DFT results

tetragonal Ag₂MgTiS₄ (I4̄) by r²SCAN (remark: signs depend on the cell's orientation) => piezoelectric tensor component e14 0.28 C/m², piezoelectric tensor component e15 -0.05 C/m², piezoelectric tensor component e31 -0.03 C/m², piezoelectric tensor component e36 0.20 C/m²
Sm5Ru2 (C2/c) by r²SCAN => elastic modulus c46 -1.2 GPa
tetragonal tungsten(VI) oxide (P4/ncc) by r2SCAN+SOC (remark: The undoped crystal's own electrons and holes change the coefficient by 10 μV/K or more up to 10¹⁸ per cm³ at 900 K, and the second set's often at heavier doping and lower temperature too. Those values hang on the gap, and on giving electrons and holes the same relaxation time. r2SCAN usually makes a gap too narrow. HSE06 gives these bands a gap of 2.33 eV) => ratio of electrical conductivity to relaxation time at 900 K without doping 0.0048 ×10¹⁸ per Ω m s
orthorhombic InAsSe₃ (Cmc2₁), holes by HSE06+SOC => Seebeck coefficient (1e+18 cm⁻³ doping, 300 K) 469 μV/K, Seebeck coefficient (1e+19 cm⁻³ doping, 300 K) 279 μV/K, Seebeck coefficient (1e+20 cm⁻³ doping, 300 K) 152 μV/K, Seebeck coefficient (1e+21 cm⁻³ doping, 300 K) 61 μV/K
tetragonal K₂SrP₄O₁₂ (I4̄), self-trapped hole polaron by r²SCAN => energy gain upon self-trapping 1.27 eV, level position above the VBM 2.93 eV, lattice distortion energy 1.66 eV
orthorhombic V₆Fe₅Ni (Immm) by r²SCAN => cell volume per atom 12.6 Å^3/atom
triclinic C₁₂H₁₂Cl₃NO₂ (P1̄) by r2SCAN+rVV10 => number of electrons in occupied 2p states per C atom 2.6, normalized first moment of the occupied C 2p projected density of states about the VBM -5.25 eV, number of electrons in occupied 1s states per H atom 0.7, normalized first moment of the occupied H 1s projected density of states about the VBM -4.98 eV, number of electrons in occupied 2p states per O atom 4.5, normalized first moment of the occupied O 2p projected density of states about the VBM -3.86 eV
tetragonal SrEu₂SbI₃ (P4/mmm) by HSE => calculated minimum direct band gap 1.08 eV
tetragonal Sr₂Au₃ZnGe₄ (P4̄m2) by r²SCAN => resistivity ρ_a at T = 300 K 25 μΩ cm, ρ (I ∥ c) at 300 K 57 μΩ cm
tetragonal K₂SrIn (P4/mmm) by r²SCAN => average DOS within approximately ±0.2 eV of the Fermi level 1.100 states/eV per atom, isotropically averaged Drude plasma energy 4.084 eV, free-carrier plasma energy in the ab plane 4.309 eV, c-axis unscreened plasma energy 3.594 eV, bulk resistivity × MFP, directional mean 17.23 10⁻¹⁶ Ω m², ρλ figure of merit for basal-plane transport 15.30 10⁻¹⁶ Ω m²
monoclinic Sr₂Au₂Ga₃ (C2/m) by r²SCAN => orbital-resolved DOS at E_F for Sr 4d (eV⁻¹ per Sr atom) 0.34, orbital-resolved DOS at E_F for Au 5d (eV⁻¹ per Au atom) 0.062, orbital-resolved DOS at E_F for Ga 4s (eV⁻¹ per Ga atom) 0.035, orbital-resolved DOS at E_F for Ga 4p (eV⁻¹ per Ga atom) 0.35
cubic Cs₂LiTbCl₆ (Fm3̄m) by r²SCAN => enthalpy of formation -2.46 eV per atom
monoclinic Y₃Cu₂Sn₄ (C2/m) by r²SCAN => plasma frequency ω_p 3.05 eV, rms electron group velocity at E_F 5.49 ×10⁵ m/s, product of resistivity and mean free path 30.4 ×10⁻¹⁶ Ω m², min. plasma freq. 2.50 eV, max. plasma freq. 3.38 eV, ρ × λ (best axis) 25.8 ×10⁻¹⁶ Ω m²
monoclinic Mg₈Rh₂Ag (C2/m) by r²SCAN => elastic modulus c46 7.3 GPa
orthorhombic ScFe₆Al₆ (Immm) by r²SCAN => elastic modulus c11 303 GPa, elastic modulus c12 27.2 GPa, elastic modulus c13 75.1 GPa, elastic modulus c22 303 GPa, elastic modulus c23 20.5 GPa, elastic modulus c33 305 GPa
orthorhombic MgPtZn (Imma) by r²SCAN => orbital-resolved DOS at E_F for Pt 5d (eV⁻¹ per Pt atom) 0.17, orbital-resolved DOS at E_F for Zn 3d (eV⁻¹ per Zn atom) 0.010
Al (110) contact to BP (110) by r2SCAN+rVV10 with HSE06 band edges (remark: this method failed a lab check: a barrier's change between two metals on one substrate) => Schottky barrier Φ_n 1.41 eV, Schottky barrier Φ_p 0.536 eV
9R-barium ruthenate (R3̄m), -1.6% uniaxial strain along [0001] by PET-MAD-S 1.6 (machine-learned potential) (remark: without LO-TO splitting) => highest Γ-point phonon frequency 634 cm⁻¹ [expt.: unstrained BaRuO3 (9-layer polytype, R-3m): highest zone-centre phonon = 625 cm⁻¹ (single crystal, 300 K, Raman scattering)]
tetragonal Pd₇CuP₂ (I4/mmm) by r²SCAN => L* (CIELAB colour) 76, CIELAB a* (+ red, − green) 4, b* (CIELAB color) 0.00, C*_ab 4
rhombohedral Sc₂CS (R3m), +2% biaxial strain in the (0001) plane, other dimensions held by r²SCAN => lowest optical phonon frequency at Γ (imaginary shown as negative) 194.2 cm⁻¹
Y4Bi2AsTe (P2/m) by r2SCAN+rVV10 => real relative permittivity (n² − k²) at 633 nm 9.1, imaginary dielectric function ε_2(633 nm) 9.2
triclinic C₁₂H₁₆Cl₂N₂O (P1̄) by r2SCAN+rVV10 => number of electrons in occupied 2p states per C atom 2.7, normalized first moment of the occupied C 2p projected density of states about the VBM -4.97 eV, number of electrons in occupied 1s states per H atom 0.6, normalized first moment of the occupied H 1s projected density of states about the VBM -5.48 eV, number of electrons in occupied 2p states per O atom 5.0, normalized first moment of the occupied O 2p projected density of states about the VBM -3.03 eV
hexagonal CoNb₄S₈ (P6₃/mmc) by HSE => calculated energy band gap 0.00 eV
tetragonal Li₃ScCd₄ (P4/mmm) by r²SCAN => saturation magnetic polarisation J_s 0.032 T, spin polarisation at the Fermi level 15 %